Calculated properties

monoclinic Tm4Ni2InGe4 (space group C2/m), (010) surface, top layer Tm4Ni2InGe4, then Tm4Ni2InGe4 by r2SCAN => surface energy 1.7 J/m^2
tetragonal V5Mn4Ru (space group P4/mmm) by r2SCAN => Fermi-level density of states 0.63 per eV per atom
cubic NbV2Al (space group Fm-3m), temperature: 300 K by r2SCAN => 50% thermal conductivity accumulation frequency at 100 nm grain size 174 cm^-1, 90% thermal conductivity accumulation frequency at 100 nm grain size 242 cm^-1
monoclinic TlCuTiTe3 (space group P21/m) by r²SCAN+rVV10 => titanium 3d band centre (filled states only, valence band top at zero) -2.40 eV, Te 5s electron count per atom (filled states) 1.8, tellurium 5s band centre (filled states only, valence band top at zero) -11.56 eV, Te 5p electron count per atom (filled states) 4.5, tellurium 5p band centre (filled states only, valence band top at zero) -3.07 eV
triclinic C14H10N4O4 (space group P-1), at a pressure of 1.5 GPa by HSE06+D3 => mean atomic volume 10 Å³ per atom; vs measured: C14H10N4O4 (P-1) at ambient pressure: volume 10.53 Å³/atom (298 K, diffraction)
monoclinic Ta2Se3 (space group P21/m), (010) plane strained biaxially by -3%, remaining dimensions unchanged by PBEsol => min. optical phonon freq. at Γ (imag. as negative) 85.37 cm^-1
Sc5AgIn4 (space group P4/mmm) by r2SCAN => volume-specific absorption cross-section σ_abs/V of a small sphere in H₂O (400–700 nm) 17 μm²/μm³, volume-specific absorption cross-section σ_abs/V of a small sphere in H₂O (700–1350 nm) 6.5 μm²/μm³
triclinic Pr2Mo4O15 (space group P-1) by HSE06 (remark: 4f levels left out) => calculated minimum direct band gap 4.44 eV
Ba6ZrO8 (space group Fm-3m) by r2SCAN => frequency of the strongest Raman-active phonon 361 cm^-1, % of total integrated Raman intensity in the dominant peak 48, Raman scattering efficiency S of the strongest mode 32 ×10⁻⁹ per cm per sr, Raman scattering efficiency dS/dΩ summed over all modes 67 ×10⁻⁹ per cm per sr, directionally averaged high-frequency permittivity 3.67
tetragonal YAg2Zn2 (space group I4/mmm) by r2SCAN => ε2^inter(3 eV) 4.7, ε2^inter(5 eV) 7.5
rhombohedral CsTl2LaF6 (space group R3) by r2SCAN => average Bader charge of Cs 0.91 e, average Bader charge of Tl 0.86 e, average Bader charge of La 2.32 e, average Bader charge of F -0.82 e
orthorhombic BaRh2Ge4S6 (space group Pbca), temperature: 600 K by r2SCAN => κ_lat 1.8 W/mK, lattice thermal conductivity without isotope scattering 1.8 W/mK, polycrystalline lattice thermal conductivity (100 nm grain size) 1.3 W/mK, lattice thermal diffusivity 0.89 mm²/s, constant-volume volumetric heat capacity ρc_v 2.01 MJ/(m³ K), heat-capacity-weighted anharmonic phonon linewidth as a percentage of frequency 2.2